First-principles data

## monoclinic C11H13CuNO6 in No. 4
r²SCAN+rVV10 results
site-projected magnetic moment of N: 0.04 μ_B
site-projected magnetic moment of Cu: 0.68 μ_B

## Rb2K2HgP2 in R-3m
r²SCAN+rVV10 results
Rb 4p PDOS per atom integrated over occupied states: 6.0
mean energy of the filled rubidium 4p states measured from the valence band edge: -11.78 eV
K 3p PDOS per atom integrated over occupied states: 6.0
mean energy of the filled potassium 3p states measured from the valence band edge: -14.69 eV
Hg 5d PDOS per atom integrated over occupied states: 9.9
mean energy of the filled mercury 5d states measured from the valence band edge: -7.13 eV

## Zr(0001) contact to 1L WSe2
r²SCAN+rVV10 results
unrelaxed work of adhesion: 1.985 J m-2
interfacial spacing: 2.036 angstrom
WF of the contact: 4.323 eV
vacuum-level shift ΔE_vac upon sheet adsorption: -0.285 eV

## rhombohedral Ba2SrWO6 in No. 148, point defect K_{Ba}
r²SCAN with HSE06 band edges results
(0/1-) acceptor level above the valence band: 1.17 eV
(0/1-) acceptor level below the conduction band: 3.27 eV

## rhombohedral LaSb5O12(10-14) covered by tetragonal LaOF(100)
r²SCAN+rVV10 with HSE06 band edges results
band offset VBM(LaOF) − VBM(LaSb5O12): 0.295 eV
band offset CBM(LaOF) − CBM(LaSb5O12): 1.98 eV

## FeRh3Al2 in P4/mmm
r²SCAN results
stiffness matrix element C11: 333 GPa
stiffness matrix element C12: 146 GPa
stiffness matrix element C13: 166 GPa
stiffness matrix element C33: 321 GPa
stiffness matrix element C44: 123 GPa
stiffness matrix element C66: 125 GPa

## hexagonal LaZrPd4Al2 in No. 187
r²SCAN results
NN Pd–Al separation: 2.59 angstrom
NN Zr–Pd separation: 2.80 angstrom
NN La–Pd separation: 3.08 angstrom

## Na3VSiO4(BO3) in P21/m
HSE results
maximum magnitude of the atomic-sphere moment μ(V): 0.78 μ_B

## monoclinic KCa(NH2)3 in No. 14
HSE results
electronic dielectric constant: 2.61
refr. index: 1.62
birefringence δ: 0.097
optical reflectivity at photon energies below Eg: 0.055
electronic part of the polarisability (αel): 10.1 Å³ per formula unit

## LaMgPH2 in P4mm
r²SCAN results
NN Mg–H separation: 2.06 angstrom
NN Mg–P separation: 2.53 angstrom
NN La–H separation: 2.58 angstrom

## monoclinic Ga2BAlN3As in No. 6
GGA-PBEsol results
frequency of the lowest Γ-point optical mode (negative values denote imaginary frequencies): 110.6 cm^-1

## orthorhombic FrCuGaF6 in No. 74
r²SCAN results
largest spin magnetic moment in an atom-centered sphere: 0.77 μ_B
avg. spin splitting (VBM − 1 eV to VBM): 0.011 eV
mean spin splitting ⟨ΔEs⟩ of the empty bands (lowest 1 eV): 0.010 eV
total energy of the lowest non-AM ordering minus that of the lowest AM ordering: -0.2 meV per magnetic atom

## Ba2PbB6O12 in R-3c
r²SCAN results
first moment of the normalized barium partial phonon density of states: 95 cm^-1
first moment of the normalized lead partial phonon density of states: 80 cm^-1
first moment of the normalized boron partial phonon density of states: 905 cm^-1
first moment of the normalized oxygen partial phonon density of states: 503 cm^-1

## CaCu2SnS4 in I-42m
r²SCAN shifted to the HSE06 gap results
theoretical optical absorption onset relative to Eg: 0.05 eV
direct optical absorption onset E_onset at 10 μm⁻¹: 2.69 eV
direct absorption coefficient at 589 nm: 3.5 per μm
ideal PCE at 0.5 μm absorber thickness (direct transitions only): 23.8 %

## cubic LaMgPt4 in No. 216
r²SCAN results
superconducting energy gap: 0.098 meV
superconducting London penetration depth: 56 nm
coherence length: 810 nm
phonon-enhanced Sommerfeld coefficient: 8.6 mJ/(K² mol of formula units)
density of states at the Fermi level for both spins: 0.40 per eV per atom
ħω_p: 4.4 eV

## TlAl7P8S32 in P2
HSE06+D3 results
theoretical band gap: 3.14 eV

## monoclinic C9H10O2 in No. 4
r²SCAN+rVV10 results
bulk elastic modulus: 12 GPa

## monoclinic SrMnCl4 in No. 10
DFT-LDA results
highest spin magnetic moment among all atomic sites: 4.446 μ_B

## orthorhombic Ni3B in No. 62, point defect Cl_{i}
r²SCAN results
change in total cell magnetisation on addition of one chlorine atom: 0.00 μ_B

## Ni(001)/BN(0001) (layered boron nitride structure)
r²SCAN+rVV10 with HSE06 band edges results
n-type Schottky barrier height: 2.76 eV

## tetragonal TiCo4Ag3 in No. 139
optB88-vdW+SOC results
near-Fermi-level density of states (DOS, window half-width ≈ 0.2 eV): 1.152 states/eV per atom
highest spin magnetic moment among all atomic sites: 1.291 μ_B
maximum absolute local orbital moment: 0.094 μ_B

## bilayer with Mo0.75W0.25Te2 on top of SnS2
r²SCAN+rVV10 with HSE06 band edges results
remark: unreliable, as it has next to no gap
band offset CBM(Mo0.75W0.25Te2) − CBM(SnS2): 1.17 eV

## orthorhombic Zr3ZnC in No. 63
r²SCAN results
atomic volume: 17.8 Å3/atom

## hexagonal C(0001)/hexagonal PtSb(10-10)
r²SCAN+rVV10 results
W_sep: 0.32 J m-2
minimum distance across the interface d_min: 3.48 angstrom
contact potential difference V_CPD: -0.48 eV

## monoclinic Ag2B2SeTe3 in No. 5, -1.5% biaxial strain in the (001) plane
GGA-PBEsol results
remark: doubtful
static relative permittivity: 12.8

## orthorhombic Lu3BC3 in No. 63, (010) face
r²SCAN results
electron work function: 3.30 eV

## Ca3SiN3F in C2/c
r²SCAN results
avg. Bader charge (Ca): 1.50 e
avg. Bader charge (Si): 3.13 e
avg. Bader charge (N): -2.25 e
avg. Bader charge (F): -0.89 e

## triclinic Ag16Hg7Sn8WSe32 in No. 1
r²SCAN+rVV10 results
density: 6.43 g/cm³
formation energy with respect to competing phases: 65 meV atom⁻¹
E_coh: 3.02 eV per atom

## cubic NbAl7 in No. 225
r²SCAN results
density: 3.653 g/cm³
⟨dNN⟩: 2.829 angstrom
cell parameter a: 8.002 angstrom
average Nb-site bond length (12 nearest neighbors): 2.829 angstrom

## trigonal ZnS in No. 156, point defect Zn_{S}, site 1b at 1/3 2/3 0.84
r²SCAN with HSE06 band edges results
ZPL position for hole capture by a center of charge +1: 1.70 eV
Franck–Condon shift for hole capture at charge +1: 0.57 eV
avg. phonon energy (h⁺ capture at q = +1): 25 meV
Huang–Rhys factor (lower bound) for hole capture in the +1 charge state: 23.2
classical barrier for nonradiative hole capture in charge state +1: 0.55 eV
emission peak energy for radiative hole capture in charge state +1: 1.13 eV

## EuNi4B in P6/mmm
r²SCAN results
stiffness matrix element C11: 234 GPa
stiffness matrix element C12: 100 GPa
stiffness matrix element C13: 103 GPa
stiffness matrix element C33: 283 GPa
stiffness matrix element C44: 68.5 GPa

## orthorhombic MgWO4 in No. 60
r²SCAN results
bulk elastic modulus: 124 GPa
measured: MgWO4 (wolframite, P2/c): bulk modulus 160 GPa (powder, high-pressure x-ray diffraction)